Calculated properties

1. C42H24N16S2 [P-1]: rVV10 B0 15 GPa
2. pyrochlore thulium stannate: DFT (r2SCAN) B0 194 GPa
3. Sb5Se [Imm2]: r2SCAN+rVV10 B0 43 GPa
4. InAlO3 [R3c], on the lattice of BiAlO3: MACE-MPA-0 (machine-learned potential) B0 106 GPa
5. Ag2Sn [P-3m1]: r2SCAN+rVV10 B0 81 GPa
6. Ti5Si3B [P63/mcm]: DFT (r2SCAN) B0 160 GPa
7. Ag2HgSiTe2Se2 [C2]: r2SCAN+rVV10 B0 35 GPa
8. CdHg2In3Sb3S3 [Cm]: DFT (PBEsol) B0 45 GPa
9. iron antimonate [I4_1md]: r2SCAN+U B0 206 GPa
10. Ti4MnCu3 [P4/mmm]: DFT (r2SCAN) B0 149 GPa
11. Nd(ClO4)3 [P63/m]: DFT (r2SCAN) B0 30 GPa
12. rock-salt lanthanum monotelluride [Fm-3m]: DFT (r2SCAN) B0 58 GPa; vs measured: bulk modulus 60.6 GPa
13. Cu2InGaS4 [I-42m]: DFT (r2SCAN) B0 80 GPa
14. RaSiI [I-4]: DFT (r2SCAN) B0 13 GPa
15. Hg2TeO4 [P2/c]: MACE-MPA-0+D3(BJ) (machine-learned potential) B0 27 GPa
16. NiCu5Al4 [P3m1]: EAM (force field) B0 78 GPa
17. coesite (silica) [C2/c]: DFT (r2SCAN) B0 105 GPa; vs measured: bulk modulus 96.9 GPa (coesite, 298 K)
18. CuNiF7 [C2/c]: DFT (r2SCAN) B0 42 GPa
19. Bi2MgMnO6 [P21/c]: r2SCAN+U B0 118 GPa
20. CdGe2As2 [R-3m]: r2SCAN+rVV10 B0 66 GPa
21. Fe2Ir4GaAl [P4/mmm]: DFT-LDA B0 271 GPa
22. C6H6N4 [P2_1/c]: r2SCAN+rVV10 B0 17 GPa
23. Ta6W5Co [Immm]: MACE-MPA-0 (machine-learned potential) B0 287 GPa
24. MoGe [P2_13]: r2SCAN+rVV10 B0 207 GPa
25. In3Ga2As4Sb [Cm]: PET-OMat-S (machine-learned potential) B0 50 GPa
26. U4Os7Si6 [I4/mmm]: DFT (r2SCAN) B0 192 GPa
27. TaMoVCrC2 [P4mm]: DFT (PBEsol) B0 286 GPa
28. Sc2NiRh [P4/mmm]: DFT (r2SCAN) B0 132 GPa
29. NiSn4 [P4/mmm]: DFT (r2SCAN) B0 69 GPa
30. SrCaPtZn [F-43m]: DFT (PBEsol) B0 50 GPa
31. Fe2P-type Pt2Ge: DFT (r2SCAN) B0 191 GPa
32. SrPtAl2 [R-3m]: DFT (PBEsol) B0 66 GPa